DFT results

WC-type niobium mononitride
functional: GGA-PBEsol
ρ$_{el}$-ph (T = 300 K, lowest-resistivity direction): 27.55 μΩ·cm
maximum-to-minimum directional resistivity ratio: 1.40
electron-phonon resistivity at 77 K in the Ziman approximation: 2.02 μΩ·cm
relative temperature coefficient of the electron-phonon resistivity, d(ln ρ)/dT, at room temperature: 0.511 % per K
Drude transport lifetime τ$_{tr}$ at room temperature: 56.9 fs
Drude plasma frequency ω$_p$ from PBEsol: 1.68 eV
experimental value: NbN (Fm-3m): plasma energy 9.15 eV (film, Drude-Lorentz fit to a published dielectric function)

Sc$_2$TiN$_3$ in I4/mmm
functional: r²SCAN
ρ$_{el}$-ph (T = 300 K, lowest-resistivity direction): 14.80 μΩ·cm